DFT results

B1 KF, 10 GPa by PBEsol (remark: doubtful) -> mean linear thermal expansion coefficient at 300 K 11.56 10⁻⁶/K, mean Grüneisen parameter at 300 K 1.132; vs observed: KF (Fm-3m) at ambient pressure: Grüneisen parameter = 1.52 (295 K, quoted experimental value); KF (rocksalt, Fm-3m) at ambient pressure: linear thermal expansion coefficient = 31.2 10⁻⁶/K (293 K)
rhombohedral CdHgS2 (space group R3m, No. 160) by PBEsol (remark: doubtful) -> mean linear thermal expansion coefficient at 300 K 3.543 10⁻⁶/K
cubic ZnHg3Te4 (space group P-43m, No. 215) by PBEsol (remark: doubtful) -> mean linear thermal expansion coefficient at 300 K 6.274 10⁻⁶/K
B3 AlSb, 2 GPa by PBEsol (remark: doubtful) -> mean linear thermal expansion coefficient at 300 K 2.191 10⁻⁶/K; vs observed: AlSb (zincblende, F-43m) at ambient pressure: linear thermal expansion coefficient = 3.7 10⁻⁶/K (300 K)